Calculated properties

1. Cs2AgSnCl5 (cesium silver tin chloride) (space group Ima2, #46): DD-r2SCANH with spin-orbit coupling excess of the least direct gap over the band gap by DD-r2SCANH 0.10 eV
2. tungstyl chloride (space group Fmm2, #42): PBEsol density 4.37 g/cm³ [experiment: WO2Cl2 (orthorhombic): density = 4.67 g/cm³ (298 K)]
3. CaCu(CO3)2 (space group P2_1/c, #14): r2SCAN bulk modulus 91 GPa
4. BaAl5 (space group P6/mmm): PBEsol with the coupling to phonons Sommerfeld coefficient γ 8.28 mJ/(mol K²)
5. silver aluminum ditelluride (space group Pmc2_1, #26): r2SCAN with spin-orbit coupling Rashba coefficient of the conduction edge in r2SCAN 0.12 eV Å, share of the conduction edge's spins on one axis in r2SCAN 75 %, overall share of the conduction edge's spins on one axis in r2SCAN 75 %, valley splitting of the valence edge in r2SCAN 0.000 meV
6. Lu3H2O3F (space group P42mc), gap: HSE06, wavelength: 589, thickness: 500: r2SCAN+rVV10 with independent particles and HSE06's gap electronic permittivity by independent particles 3.98
7. barium boride (space group Pm-3m, #221): PBEsol volume 10.9 Å³/atom [experiment: volume = 11.11 Å³/atom (diffraction)]
8. anti-Ruddlesden–Popper Ba4As2O: PBE density 5.09 g/cm³, energy above competing phases 5 meV/atom, cohesive energy 3.90 eV/atom
9. BaCuP (barium copper phosphide) (space group P6_3/mmc, #194), (11-20) face, 8.2 Å film: PET-OMat-S (machine-learned potential) surface energy 0.62 J/m2
10. BaNdB8 (space group Cmmm): PBE density 5.28 g/cm³, energy above competing phases 154 meV/atom, states at Fermi level 0.18 per eV per atom
11. NiAg2Al5 intermetallic (space group Pmm2, #25), (110) face, 9.3 Å film: PBEsol mean distance to the nearest neighbour 2.571 Å, distance between the film's outermost nuclei 7.230 Å, shortest distance between two atoms 2.398 Å
12. A15 Mo3Ga: LDA density of states within about 0.2 eV of the Fermi level 0.426 states/eV per atom
13. Ir2GaGe3 (space group P-4m2): r2SCAN magnetic moment 0.00 μB/atom
14. KYS2 (space group R-3m), at 6 GPa: GW (G₀W₀@PBEsol) calculated band gap 3.37 eV [experiment: KYS2 (R-3m): band gap = 4.01 eV (doped, band edge in photoluminescence excitation)]
15. ScAlN2 (space group P-4m2), +2% biaxial strain in the (001) plane: HSE03 calculated band gap 3.12 eV
16. Cs3TaS4 (space group I-43m): r2SCAN+rVV10 calculated band gap 3.06 eV
17. Ag2Ga3 intermetallic (space group P-3m1, #164): PBEsol Drude plasma energy (mean over directions) 7.835 eV, Drude plasma energy (in the basal plane) 7.651 eV, Drude plasma energy (along c) 8.192 eV, resistivity times mean free path, ρλ (mean over directions) 9.101 10⁻¹⁶ Ω m², resistivity times mean free path, ρλ (in the basal plane) 9.604 10⁻¹⁶ Ω m², resistivity times mean free path, ρλ (along c) 8.238 10⁻¹⁶ Ω m²
18. Sb2Te3 (space group R-3m), sheet, 1 layer: PBE+D3(BJ) cleavage energy 0.49 J/m2
19. B1 rubidium chloride, at 0.5 GPa: PBEsol (remark: doubtful) mean linear thermal expansion coefficient at 300 K 32.14 10⁻⁶/K, mean Grüneisen parameter at 300 K 1.543 [experiment: RbCl (Fm-3m) at ambient pressure: linear thermal expansion coefficient = 35.9 10⁻⁶/K (298 K), Grüneisen parameter = 1.44]
20. PbMnF6 (lead manganese fluoride) (space group Fm-3m, #225): r2SCAN formation energy -2.65 eV/atom
21. rhombohedral chromic sulfide: r2SCAN (remark: the magnetic order is undecided) largest atomic moment 2.65 μB, magnetisation 0.00 T, lead of parallel spins over the best other order -18.8 meV per magnetic atom [experiment: ordered moment = 1.36 μB (β, for Cr, 4.2 K, Cr II site)]
22. RbKMgF4 (rubidium potassium magnesium fluoride) (space group P-6, #174): PBE0 magnetic moment 0.00 μB/atom
23. Ni3Sn3Bi intermetallic (space group Cm, #8): revPBE (remark: doubtful: it includes the strain energy of another functional's geometry) formation energy -0.13 eV/atom
24. scheelite-type CaMoO4 (space group I41/a): PBEsol shear modulus (Hill average) 36.58 GPa, Young's modulus (Hill average) 95.56 GPa, elastic constant C11 144.6 GPa, elastic constant C12 65.54 GPa, elastic constant C13 49.20 GPa [experiment: shear modulus = 40 GPa, Young's modulus = 103 GPa, C11 = 144 GPa (powellite, single crystal, 298 K), C12 = 65 GPa (powellite, single crystal, 298 K), C13 = 46.6 GPa (tetragonal, single crystal, 298 K)]
25. β-dimagnesium silicide, -1.5% uniaxial strain along [001]: LAK energy relative to the unstrained cell 1.936 meV/atom, uniaxial stress, positive in tension -1.968 GPa
26. SrYNi2P2 (strontium yttrium nickel phosphide) (space group P6_3/mmc, #194): phonons alone in r2SCAN, at 300 K mean free path of electrons at 300 K in r2SCAN 10.6 nm
27. Nb3Rh intermetallic (space group Pm-3n, #223): PBE formation energy -0.28 eV/atom
28. LuZn3Ga intermetallic (space group I4mm, #107): r2SCAN formation energy -0.38 eV/atom
29. GdAsO4 (space group Cmcm): r2SCAN+rVV10 formation energy -2.58 eV/atom
30. NaLu3O4I2 (space group Cmcm): PBE density 6.85 g/cm³, energy above competing phases 214 meV/atom, cohesive energy 5.46 eV/atom
31. Li2CrH4 (lithium chromium hydride) (space group Imma, #74): r2SCAN density 1.88 g/cm³, cohesive energy 2.54 eV/atom, states at Fermi level 0.14 per eV per atom
32. ScBe2 intermetallic (space group Fd-3m, #227): PBE magnetic moment 0.00 μB/atom